C12H14CaN4O8 in C2/c; r2SCAN+rVV10; energy above the convex hull 411 meV per atom; cohesion energy 4.75 eV per atom; volumetric mass density 1.60 g/cm³
BeCd4SeTe4 in R3m; DFT-PBEsol; lowest optical phonon frequency at Γ (imaginary shown as negative) 21.99 cm^-1
C8H9NO6 in P-1; r2SCAN+rVV10; shortest H–O bond length 0.98 angstrom; shortest H–N bond length 1.04 angstrom; shortest C–H bond length 1.08 angstrom; shortest C–O bond length 1.21 angstrom
La13Zn2 in P-1; DFT-r2SCAN; elastic tensor component C11 44.1 GPa; elastic tensor component C12 12.0 GPa; elastic tensor component C13 13.0 GPa; elastic tensor component C22 46.5 GPa; elastic tensor component C23 19.7 GPa; elastic tensor component C33 39.5 GPa
SnP2Se6 in R3; r2SCAN+rVV10; single-layer electron affinity 4.82 eV; out-of-plane distance between a layer's outermost nuclei 3.46 angstrom; lattice strain on going from bulk to free-standing monolayer 0.2 %; center-to-center distance between adjacent layers in the bulk 6.69 angstrom; nearest atom-pair distance across the interlayer gap 3.86 angstrom
CsSiB3O7 in Pna2_1; DFT-r2SCAN; electron Fröhlich parameter α_e 3.30; electron polaron binding energy 162 meV; electron polaron effective mass 1.1 m0; hole Fröhlich coupling constant 9.52; average longitudinal optical (LO) phonon energy 47 meV
Hf2Ni3CuIn2 in P3m1; DFT-r2SCAN; shortest Ni–Cu bond length 2.48 angstrom; shortest Ni–In bond length 2.55 angstrom; closest Ni–Ni contact distance 2.55 angstrom; shortest Hf–Ni bond length 2.66 angstrom
Ca2AgAl3 in P63/mmc; DFT-r2SCAN; Ag 4d electron count per atom (filled states) 9.7; centre of gravity of the occupied Ag 4d states with respect to the Fermi energy -5.54 eV; Al 3p electron count per atom (filled states) 2.8; centre of gravity of the occupied Al 3p states with respect to the Fermi energy -2.68 eV
Zr2AuGe2 in P4/mbm; DFT-r2SCAN; DOS at the Fermi level 0.33 per eV per atom
Cu2ZnSiSe4 in Pmn2_1, point defect V_{Se}, 2a site, fractional coordinates 0, 0.35, 0.87, growth limit where the defect forms most readily; r2SCAN with HSE06 band edges (remark: further charges may be stable); formation energy with the Fermi level at midgap 2.04 eV
Sc2VO4(AsO4) in I-4m2; DFT-r2SCAN; electronic dielectric constant 4.24; vibrational part of the static dielectric constant 10.6; n 2.06; birefringence magnitude 0.183; reflectance in the transparent region below the gap 0.120; electronic contribution to the polarizability 17.3 Å³ per formula unit
W2O3(PO4)2 in Pnma, point defect Cl_{O}, 4c site (0.49, 0.25, 0.11); DFT-HSE06 (remark: further charges may be stable); (+1/0) level relative to the valence band maximum 3.29 eV; (+1/0) level's depth below the conduction band minimum 0.67 eV
Tl3ScPu2Se6 in C2/m; r2SCAN+rVV10; electron DOS mass m_de 16 m0; effective density of states in the conduction band at 300 K 1.6e+21 cm^-3; CB1–CB2 separation within the CBM spin channel 0.00 eV; m*_DOS,h 17 m0; effective density of states at the valence band edge at 300 K 1.8e+21 cm^-3; E(VB) − E(VB−1) in the spin channel of the valence-band maximum 0.00 eV
Y4MgS7 in Cm, (010)-oriented surface; r2SCAN+rVV10; specific surface energy 1.21 J m⁻²
La3Fe2B2N3 in I4/mmm; DFT-r2SCAN; d(log moment)/d(log volume) 1.26; inverse volume compressibility 137 GPa
Ga2In4As3Sb3 in P3m1; DFT-r2SCAN; E_f -0.25 eV per atom
La4SiTe2S in P2/m; r2SCAN+rVV10; reflectance at 450 nm 29 %; reflectance at 550 nm 26 %; reflectance at 633 nm 26 %; reflectance at 650 nm 26 %
Pb3Ga2O6 in I4/mmm; DFT (LDA); electron band mass 0.37 m0
Ta2CrCo3 in R-3m; DFT-r2SCAN; plasma frequency 2.70 eV; RMS Fermi velocity 2.14 ×10⁵ m/s; bulk resistivity × electron mean free path 16.6 ×10⁻¹⁶ Ω m²; ω_p,min 2.60 eV; max. plasma freq. 2.87 eV; ρλ product along the best axis 15.0 ×10⁻¹⁶ Ω m²
SnGe4S2Te3 in Cm; DFT-PBEsol; electron band mass 0.12 m0
LaCrO3 in Pm-3m; r2SCAN+U; shear modulus μ 120 GPa; Young's modulus 301 GPa; ν 0.25; volumetric mass density 6.82 g/cm³; inverse volume compressibility 202 GPa; A_U 0.22; vs experiment: LaCrO3 (Pnma): density 6770 kg/m³ (298 K, from lattice constants), bulk modulus 188 GPa (high-pressure neutron powder diffraction at room temperature)
AuTeI in P2_1/c; r2SCAN+rVV10; average Au Bader charge -0.13 e; average Te Bader charge 0.38 e; average I Bader charge -0.26 e
In0.0625Al0.8125Ga0.125As0.3125Sb0.6875–In0.4375Al0.1875Ga0.375As0.9375Sb0.0625 heterointerface, strained to InP (001); HSE06+SOC; CBM of In0.4375Al0.1875Ga0.375As0.9375Sb0.0625 relative to In0.0625Al0.8125Ga0.125As0.3125Sb0.6875 -0.781 eV; VBM of In0.0625Al0.8125Ga0.125As0.3125Sb0.6875 relative to In0.4375Al0.1875Ga0.375As0.9375Sb0.0625 0.321 eV; calculated E_g(In0.0625Al0.8125Ga0.125As0.3125Sb0.6875) 1.280 eV; calculated E_g(In0.4375Al0.1875Ga0.375As0.9375Sb0.0625) 0.820 eV
Sc2ZnP in Amm2; DFT-r2SCAN; interband ε_2 at 0.5 eV 55; interband ε_2 at 0.75 eV 30; interband ε_2 at 1 eV 16; interband ε_2 at 1.25 eV 13; interband ε_2 at 1.5 eV 11; interband ε_2 at 2 eV 8.5
beta-Ga2O3 in C2/m, Ge on Ga's site next to N on O's site; DFT-HSE06; association energy (E_F = E_v + E_g/2, positive = bound) 0.45 eV; association energy (n-type limit, E_F = E_c, positive = bound) 0.84 eV; association energy (neutral defects, positive = bound) 2.54 eV
Ba2Cu2SbP in P-6m2, 121Sb nuclear gamma resonance (NGR) spectrum; r2SCAN+rVV10; Sb isomer shift δ (vs. InSb) 1.83 mm/s; eQV_zz(Sb) 1.76 mm/s; Sb-site V_zz -4.01 ×10²¹ V/m²; antimony electric field gradient (EFG) asymmetry parameter 0.00
clinopyroxene MgGeO3, point defect V_{Ge}; r2SCAN with HSE06 band edges (remark: further charges may be stable); number of unpaired electrons in the +2 charge state 0.00; number of unpaired electrons in the +1 charge state 1; number of unpaired electrons in the 0 charge state 2; number of unpaired electrons in the -1 charge state 1; number of unpaired electrons in the -3 charge state 1; number of unpaired electrons in the -4 charge state 0.00
LaCeH2Br4 in P-6m2; r2SCAN+rVV10; band-gap shift per unit pressure -6.8 meV/GPa; calculated band-gap deformation potential dE_g/d ln V 0.15 eV; calculated direct-gap volume deformation potential a_V 0.15 eV; d(log moment)/d(log volume) 0.03; inverse volume compressibility 21.7 GPa
Cs2U3(HPO3)4(PO4)2 in C2/m; r2SCAN+U shifted to the HSE06 gap; E_onset (direct absorption, α = 1/μm) 3.51 eV; calculated absorption onset relative to the band gap 0.13 eV; E_onset (direct absorption, α = 10/μm) 6.22 eV; linear absorption coefficient (direct transitions, 589 nm) 0.00 per μm; limiting efficiency of a 0.5-micrometre-thick solar cell based on the direct absorption spectrum 0.7 %
Rh2Cu5 in P-1; DFT-HSE06; density of electronic states g(E) within roughly 0.4 eV on either side of the Fermi level 0.511 states/eV per atom
BiTeI in P3m1; DFT-PBEsol; static dielectric constant ε_0 26.6
YMo3B7 in Pnma; DFT-r2SCAN; average Y Bader charge 1.66 e; average Mo Bader charge 0.86 e; average B Bader charge -0.60 e